Simulation summary

- YLa (P-6m2, no. 187): DFT (PBEsol) wavenumber of the lowest-lying optical phonon at the Brillouin zone centre (negative if imaginary) 52.92 cm-1
- WPtAu(100) surface (P4/nmm, no. 129), thickness t = 4.2 Å: BLYP workfunction 4.51 eV
- Nb4Fe2N (Fd-3m, no. 227): r2SCAN meta-GGA net magnetic moment μ 0.69 μB/atom
- ordered In0.5Al0.5P0.25Sb0.75 (P3m1, no. 156): SCAN (remark: doubtful: it includes the strain energy of another functional's geometry) ΔH_f -0.20 eV atom⁻¹
- δ′-NbN, dilute limit of Au doping: r2SCAN meta-GGA enthalpy of solution of Au substituting for Nb 4.71 eV, Nb-site substitutional solution enthalpy of Au at solute saturation 4.71 eV, Au_Nb defect relaxation volume ΔV_rel 4.2 Å³
- Pu (P21/m): DFT (PBEsol) (remark: doubtful) net magnetic moment μ 0.14 μB/atom
- Si2H4O2SSe (Pc, no. 7), 3 GPa: HSE06+D3 lattice constant a 5.444 angstrom, length of lattice vector b 5.897 angstrom, unit-cell edge length c 8.118 angstrom, ρ 2.695 g/cm3, average nearest-neighbor distance 1.574 angstrom, distance from silicon to the closest atom in its first coordination shell 1.455 angstrom
- Co5GaB2 (Immm, no. 71): r2SCAN meta-GGA ρ 8.13 g/cm3
- Ru6CoNi3 (P4mm): SOGGA (remark: doubtful) net magnetic moment μ 0.10 μB/atom
- Pt2TiAl (C2/m): r2SCAN meta-GGA ρλ product along the least favorable axis 56.1 ×10⁻¹⁶ Ω m²
- amorphous Hf0.62Sc0.38O1.81: r2SCAN+rVV10 (remark: a learned potential made the glass; this method failed its lab check; its conductivities tend to be low) Allen-Feldman thermal conductivity at 300 K 0.898 W/m·K, thermal diffusivity κ/(ρc) at 300 K 0.346 mm²/s
- Ba3GeAlSn2 (Imm2): PET-OMat-S (machine-learned potential) cell volume per atom 35.6 Å^3/atom
- CaBi2S4 (R-3m, no. 166): HSE06+D3(BJ) calculated minimum direct energy gap 1.741 eV
- titanium lanthanum niobium oxide glass (La/(Ti+La+Nb) = 0.13, Nb/(Ti+La+Nb) = 0.08): r2SCAN meta-GGA (remark: a learned potential made the glass) static relative permittivity ε_r 32.048
- Ta4HfW5 (P4/mmm, no. 123): vdW-DF (remark: doubtful: it includes the strain energy of another functional's geometry) ΔH_f -0.03 eV atom⁻¹
- α-Ti3AlC2: r2SCAN meta-GGA elastic shear modulus 138 GPa, modulus of elasticity in tension 325 GPa, Poisson's ratio σ 0.18, ρ 4.25 g/cm3, B 167 GPa, A_U 0.04 [measured: shear modulus 124 GPa (295 K, pulse-echo ultrasound), Young's modulus 297 GPa, Poisson's ratio 0.2, density 4.2 g/cm³ (312 MAX phase), bulk modulus 165 GPa (sound velocities)]
- K4CdAs2 (R-3m, no. 166): DFT (PBEsol) (remark: without LO-TO splitting) highest optical phonon frequency at Γ 257 cm-1
- Ti4FeIr (P4/mmm, no. 123): r2SCAN meta-GGA Ti 3d projected DOS at the Fermi level (states/eV per Ti atom) 0.68, Fe 3d projected DOS at the Fermi level (states/eV per Fe atom) 0.54, Ir 5d projected DOS at the Fermi level (states/eV per Ir atom) 0.22
- Cu2Zn2Ga (C2/m): r2SCAN meta-GGA imaginary part of the dielectric constant due to interband transitions at 0.5 eV 59, imaginary part of the dielectric constant due to interband transitions at 0.75 eV 33, imaginary part of the dielectric constant due to interband transitions at 1 eV 28, imaginary part of the dielectric constant due to interband transitions at 1.25 eV 26, imaginary part of the dielectric constant due to interband transitions at 1.5 eV 26, imaginary part of the dielectric constant due to interband transitions at 2 eV 20
- Ti3Ru3AsP2(20-21) surface (P-6, no. 174): r2SCAN+rVV10 specific surface energy 2.04 J/m^2
- MgSc2SiO6 (Pbcm), no spin: r2SCAN+U ρ 3.63 g/cm3
- Ca4WO7 (P21, no. 4): HSE06 hybrid DFT net magnetic moment μ 0.00 μB/atom
- La3Rh2Ga3 (P-62m): r2SCAN meta-GGA density of states at the Fermi energy 0.82 per eV per atom
- C4H8CuF2N2O2 (P21/c, no. 14): r2SCAN+rVV10 n-type DOS effective mass 20 m_e, N_C (300 K) 2.3e+21 cm⁻³, energy separation to the next conduction band of the same spin 0.99 eV, effective hole mass 3.3 m_e, hole density-of-states effective mass 8.4 m_e, valence band effective density of states N_v at 300 K 6.1e+20 cm⁻³
- Pd6Ge2P (P-62m, no. 189): r2SCAN meta-GGA spectral reflectance R(λ) at 450 nm 53 %, spectral reflectance R(λ) at 550 nm 60 %, spectral reflectance R(λ) at 633 nm 59 %, spectral reflectance R(λ) at 650 nm 58 %
- ordered HgTe0.25S0.75 (Pmn21, no. 31): r2SCAN with spin–orbit coupling (remark: The undoped crystal's own electrons and holes change the coefficient by 10 μV/K or more up to 10¹⁹ per cm³ at 300 K, up to 10²⁰ at 600 K and up to 10²⁰ at 900 K, and the second set's often at heavier doping and lower temperature too. Those values, of which some even have their sign reversed, hang on the gap, and on giving electrons and holes the same relaxation time. r2SCAN usually makes a gap too narrow) thermoelectric power of the undoped crystal at 300 K with density-of-states scattering -78 μV/K, thermoelectric power of the undoped crystal at 600 K with density-of-states scattering -54 μV/K, thermoelectric power of the undoped crystal at 900 K with density-of-states scattering -45 μV/K
- Mg4P6N12S (I-43m, no. 217), C(N) center: r2SCAN with HSE06 band edges emission bandwidth at 300 K for electron capture by a center of charge 0 0.69 eV
- Ag3I2F (Cmcm, no. 63): r2SCAN with spin–orbit coupling energy separation of the spin-split valence bands 0.00 meV, valence-band linear Rashba/Dresselhaus spin-splitting coefficient 0.00 eV Å, SOC-induced conduction-band spin splitting 0.00 meV, k-linear conduction-band spin-splitting coefficient 0.00 eV Å
- YCu2ScO2Se2 (P4mm): r2SCAN meta-GGA Froehlich coupling parameter of the electron polaron 2.90, electron polaron binding energy 99 meV, Fröhlich polaron coupling constant for holes 2.05, hole-polaron binding energy E_b 70 meV, mean LO phonon frequency ω_LO 33 meV
- TlNpVCl6 (P-31c, no. 163): HSE06 hybrid DFT calculated bandgap energy 3.69 eV
- Na4La3CeSe8 (R-3m, no. 166): r2SCAN+rVV10 shifted to the HSE06 gap ordinary-ray index of refraction at a wavelength of 589 nm 2.29, n_c(589 nm) 2.17
- BaCa2O3 (P-3m1, no. 164): HSE06 hybrid DFT calculated bandgap energy 3.86 eV